Formula  Space group  measured  Method  Enthalpy of formation [eV/atom]
YSb  P63/mmc  YSb (Fm-3m): formation enthalpy = -249.3 kJ/mol (powder, high-temperature direct synthesis calorimetry)  r²SCAN+rVV10  -1.32
Ba2ZnF6  I4/mmm, #139  -  HSE06  -3.51
Pb2SnF6  P4/nmm, #129  -  r2SCAN  -2.50
L12 Pd3Sn  Pm-3m, #221  -  PBEsol  -0.54
Bi3O3ClF2  P4/nmm, #129  -  PBE  -1.59
Cu2FeF9  P-3m1, #164  -  r²SCAN+U  -1.97
manganese sulfate  I-4, #82  MnSO4 (Cmcm): formation enthalpy = -1064 kJ/mol (298 K)  r²SCAN+U  -1.78
Lu3In2Ga7O18  Cm, #8  -  r2SCAN  -2.46